First-principles data

Formula; Space group; System; Method; Remark; Result; experimental value
ordered Hf0.875Zr0.125O2; I-4m2; free carriers (electrons); HSE06 + spin-orbit coupling; -; "highest power factor normalised by the relaxation time at 300 K 8.6 ×10¹⁰ W/(m K² s); highest power factor normalised by the relaxation time at 600 K 19 ×10¹⁰ W/(m K² s); highest power factor normalised by the relaxation time at 900 K 24 ×10¹⁰ W/(m K² s)"; -
Fr2CdTe2; Ibam; same cell size and shape as Fr2ZnTe2; DFT-PBEsol; -; static k value 8.6; -
ordered BaS0.25Se0.75; Cmmm; -; DFT-PBEsol; -; formation energy per atom -2.09 eV per atom; -
wurtzite CdTe; P63mc; Cd_i; r2SCAN+rVV10 with HSE06 band edges; further charges may be stable; "number of unpaired electrons per defect of charge +2 0.00; number of unpaired electrons per defect of charge +1 1; number of unpaired electrons per defect of charge 0 0.00"; -
La2CCl; R-3m; -; DFT-r2SCAN; -; "zz component of the La electric-field-gradient tensor in its principal axis system 0.95 ×10²¹ V/m²; quadrupole asymmetry parameter for lanthanum 0.00; La quadrupolar coupling constant CQ (absolute value) 4.75 MHz; position of the highest-frequency peak in the lanthanum NQR spectrum 1.02 MHz; zz component of the C electric-field-gradient tensor in its principal axis system 0.55 ×10²¹ V/m²; quadrupole asymmetry parameter for carbon 0.00"; -
Sr6ZrO8; Fm-3m; -; DFT-r2SCAN; -; theoretical electronic band gap 4.33 eV; -
orthorhombic Al2Mo3O12; -; N_O, 8d site (0.02, 0.18, 0.42), growth conditions most favorable to the defect; r2SCAN with HSE06 band edges; -; "charge-state +3 formation energy (EF at the VB maximum) 0.79 eV; charge-state +2 formation energy (EF at the VB maximum) 1.03 eV; charge-state 0 formation energy (EF at the VB maximum) 3.87 eV; charge-state -1 formation energy (EF at the VB maximum) 6.33 eV"; -
Tl2PmP2S7; C2/m; -; r2SCAN+rVV10; -; formation energy per atom -0.90 eV per atom; -
CaYCuSe3; Cmcm; electrons; HSE06 + spin-orbit coupling; -; "Seebeck coefficient (1e+18 cm⁻³ doping, 600 K) -544 uV/K; Seebeck coefficient (1e+19 cm⁻³ doping, 600 K) -347 uV/K; Seebeck coefficient (1e+20 cm⁻³ doping, 600 K) -162 uV/K; Seebeck coefficient (1e+21 cm⁻³ doping, 600 K) -47 uV/K"; -
BaZn2Ga; Amm2; -; DFT-r2SCAN; -; "unscreened Drude plasma energy 3.79 eV; minimum unscreened plasma energy over polarizations 3.09 eV; energy of the lowest plasmon mode 10.45 eV; localized surface plasmon resonance quality factor −ε1/ε2 at 633 nm 0.01; αs (opaque sample) 44 %; visible transmittance T_vis at a film thickness of 10 nm 24 %"; -
MgNiP; P-6m2; -; DFT-PBEsol; -; "electronic density of states near the Fermi level (within about 0.2 eV) 0.400 states/eV per atom; mean carrier speed at the Fermi energy 7.053 10⁵ m/s; Hill shear modulus 47.22 GPa; Young's modulus (Voigt–Reuss–Hill average) 123.4 GPa; elastic stiffness coefficient c11 256.5 GPa; elastic stiffness coefficient c12 123.5 GPa"; -
BaLaZnTaO6; P21; -; DFT-HSE06; -; theoretical electronic band gap 5.65 eV; -
CaIrSn2; Cmcm; (100) surface, ending in CaIrSn2 over CaIrSn2; DFT-r2SCAN; -; WF 4.07 eV; -
Mg2Pd13; P-1; -; DFT-r2SCAN; -; "magnetic polarization J 0.11 T; spin polarization P at the Fermi energy -45 %"; -
TlAgZrF6; P312; -; DFT-r2SCAN; -; "energy above hull (E_hull) 59 meV per atom; E_coh per atom 4.69 eV per atom; ρ 4.88 g/cm3; spin-orbit-corrected formation energy per atom -2.895 eV per atom"; -
CsRbSiTe2Se; C2/m; -; r2SCAN+rVV10; -; "energy above hull (E_hull) 6 meV per atom; E_coh per atom 3.29 eV per atom; ρ 4.05 g/cm3; spin-orbit-corrected formation energy per atom -0.930 eV per atom"; -
(100)-oriented Au5Ag2Cu surface; I4/mmm; thickness t = 4.0 Å; EAM (force field); -; E_surf 1.13 J/m²; -
CrVO3; P1; -; r2SCAN+U; -; "average Bader volume per Cr atom 7.7 Å3; average Bader volume per V atom 7.8 Å3; average Bader volume per O atom 11.4 Å3"; -
TlHgSbS3; P21/m; -; r2SCAN+rVV10; -; "energy above hull (E_hull) 66 meV per atom; E_coh per atom 2.81 eV per atom; ρ 6.63 g/cm3; spin-orbit-corrected formation energy per atom -0.269 eV per atom"; -
K2TlRh3F12; R-3m; -; DFT-r2SCAN; -; average volume per atom 15.9 Å³/atom; -
C6H16O4P2; P-1; under 2 GPa pressure; rVV10; -; theoretical electronic band gap 3.25 eV; -
RhPt3; P4/mmm; -; DFT-r2SCAN; -; "zz component of the Rh electric-field-gradient tensor in its principal axis system -1.47 ×10²¹ V/m²; quadrupole asymmetry parameter for rhodium 0.00"; -
CsNaSe; P4/nmm; -; r2SCAN+rVV10 shifted to the HSE06 gap; -; "threshold energy for direct absorption of 1 per micrometer 3.25 eV; theoretical blueshift of the absorption onset from the bandgap 0.15 eV; threshold energy for direct absorption of 10 per micrometer 3.87 eV; α_dir(589 nm) 0.00 per μm; ideal solar cell efficiency η (thickness L = 0.5 μm, direct absorption) 2.3 %"; -
Mg3Pd12Sn; P4/mmm; -; DFT-r2SCAN; -; "optical dielectric constant (real part, 633 nm) -5.7; absorptive part ε2 of the complex permittivity for 633 nm light 20"; -
Bi2MgO4; C2/m; Li_Mg; r2SCAN with HSE06 band edges; -; "number of unpaired electrons per defect of charge +1 0.00; number of unpaired electrons per defect of charge 0 1; number of unpaired electrons per defect of charge -1 0.00"; -
V3Se4; P-1; +1.5% uniaxial strain along [001]; DFT-r2SCAN; doubtful: it relaxed to a cell whose proportions differ from the given one's by over 8%; average volume per atom 19.7 Å³/atom; unstrained V3Se4 (C2/m): volume = 18.24 Å³/atom (diffraction)
La2Ga3; Cmcm; -; DFT-r2SCAN; -; "C11 99.4 GPa; C12 31.2 GPa; C13 29.9 GPa; C22 118 GPa; C23 29.5 GPa; C33 138 GPa"; -
HfRhAs; Pnma; -; DFT-r2SCAN; -; "ρ 12.19 g/cm3; decomposition energy (negative if stable) 17 meV per atom; E_coh per atom 5.95 eV per atom; DOS at EF 0.06 per eV per atom"; -
(011)-oriented alpha-Mg2C3 surface; -; outermost layer Mg, subsurface C, from the bulk band edges; DFT-r2SCAN; -; surface electron affinity 1.58 eV; -
Y2MgPd2; P4/mbm; -; DFT-r2SCAN; -; average volume per atom 22.3 Å³/atom; -
UAu2In; Fm-3m; (100) surface, ending in 2 Au over UIn and, on the other side, ending in UIn over 2 Au; DFT-r2SCAN; -; "γ_avg 1.33 J/m²; isotropic part of the mean tensile surface stress 1.0 N/m"; -
Dy2Ir2Zn; Immm; -; DFT-r2SCAN; 4f levels left out; theoretical electronic band gap 0.00 eV; -